Computed values

At the r2SCAN level, the (302) surface of BaLa2O4 in Pnma shows a surface energy σ of 0.80 J/m².
According to r2SCAN with HSE06 band edges, Ce on Ge's site in TlAlGeS3 in P21/m (in the growth that favours it most) (remark: further charges may be stable) has a formation energy for EF in the middle of the band gap of 2.80 eV.
According to r2SCAN+U+rVV10, monoclinic MnAgK2Cl6 in C2/m has a shortest Mn–Cl bond length of 2.43 Å, a shortest Ag–Cl bond length of 2.55 Å and a shortest K–Cl bond length of 3.13 Å.
At the r2SCAN+U level, cubic Ni6GeO8 in Fm-3m shows an E_form of -1.39 eV atom⁻¹.
According to r2SCAN shifted to the HSE06 gap, monoclinic AmKO4 in C2/c has a theoretical E_onset − Eg of 0.00 eV, a direct optical absorption onset E_onset at 10 μm⁻¹ of 1.47 eV, an optical absorption coefficient for vertical transitions at a wavelength of 589 nm of 9.5 per μm and a photovoltaic efficiency limit of a 0.5 μm film from direct optical transitions of 32.9 %.
According to r2SCAN, monoclinic Ti4GeSb7 in Pm has a ρλ product along the least favorable axis of 154 ×10⁻¹⁶ Ω m².
At the r2SCAN level, monoclinic ordered Ge1.25Si1.75C in Pm shows a minimum first-shell distance around Ge of 2.010 Å and a distance from germanium to the furthest atom in its first coordination sphere of 2.391 Å.
At the HSE06 level, rhombohedral Zr3Tl2OF12 in R-3m shows a theoretical electronic band gap of 5.69 eV.
At the r2SCAN level, orthorhombic Ga3ZnCa2 in Fmmm shows a DOS at EF of 0.33 per eV per atom.
According to r2SCAN with HSE06 band edges, a copper interstitial in hexagonal CuCaP in P63/mmc (at the chemical potential limit most favorable to the defect) has a formation energy at the VBM for charge state +1 of 2.61 eV and a formation energy at the VBM for charge state 0 of 2.98 eV.
At the r2SCAN level, Pb4Hf3TiO12 in Pc shows a shear modulus μ of 60 GPa and an E of 151 GPa.
According to mTASK, monoclinic Pb5Si4C3 in Pm (under an applied pressure of 0.5 GPa) has a density of electronic states g(E) within roughly 0.4 eV on either side of the Fermi level of 0.207 states/eV per atom.
According to SCAN+rVV10, substitutional lead on the aluminum site in tetragonal AlZnCu2Se4 in I-42m (1-in-4 replacement) (remark: doubtful: it includes the strain energy of another functional's geometry) has a substitutional energy of 1.94 eV.
At the r2SCAN+rVV10 level, Mn substituting for Fe (site 2 of 3) in Fe3Pt4Ni in Pmma (1 in 12) shows a spin polarization ratio near the Fermi energy of -45.90 %, a net spin magnetic moment per cell of 48.8 μB and a highest spin magnetic moment among all atomic sites of 4.000 μB.
According to HISS, tetragonal YC2 in I4/mmm (+2% biaxial strain in the (001) plane) has an average volume per atom of 14.3 Å^3/atom. As measured, unstrained YC2 (I4/mmm) has a volume of 13.95 Å³/atom (diffraction).
At the r2SCAN+U level, monoclinic FeCoGe2O6 in C2/c shows a magnetic moment of 0.00 Bohr magnetons per atom.
According to r2SCAN, hexagonal In2La6Ge in P-62m has a Vzz(In) of 6.01 ×10²¹ V/m², an asymmetry parameter of the electric field gradient at In of 0.00, an In quadrupolar coupling magnitude of 112 MHz, a highest-frequency In NQR line of 18.7 MHz, a Vzz(Ge) of -3.32 ×10²¹ V/m² and an asymmetry parameter of the electric field gradient at Ge of 0.00.
At the r2SCAN level, monoclinic Na(C2H5O2N)(NO3) in Cc shows a B0 of 23 GPa.
At the r2SCAN level, TiMoCrMn in F-43m shows a μ_Ti of -0.39 μB, a μ_Mo of -0.46 μB, a μ_Cr of 0.93 μB and a μ_Mn of 0.93 μB.
According to r2SCAN, monoclinic Zn2Mg3Sr in C2/m has a Zn 3d electron count per atom (filled states) of 10 and a barycentre of the filled part of the Zn 3d band referenced to the Fermi energy of -7.34 eV.
According to r2SCAN+rVV10, a NbAs(001)/YIr2(100) stack has a shortest interatomic distance across the interface of 2.41 Å and a work function difference (film minus the substrate) of -0.481 eV.
At the r2SCAN level, tetragonal Zn4La in I4/mmm shows a Vzz(La) of 7.66 ×10²¹ V/m², an asymmetry parameter of the electric field gradient at La of 0.00, a La quadrupolar coupling magnitude of 38.2 MHz and a highest-frequency La NQR line of 8.18 MHz.
At the HSE06 level, orthorhombic VCaTlF6 in Imma shows a theoretical lowest direct bandgap of 3.68 eV and a theoretical band gap with SOC of 3.60 eV.
At the r2SCAN+rVV10 shifted to the HSE06 gap level, β-InTlS2 shows a theoretical E_onset − Eg of 0.13 eV, a direct optical absorption onset E_onset at 10 μm⁻¹ of 3.20 eV, an optical absorption coefficient for vertical transitions at a wavelength of 589 nm of 0.00 per μm and a photovoltaic efficiency limit of a 0.5 μm film from direct optical transitions of 15.2 %.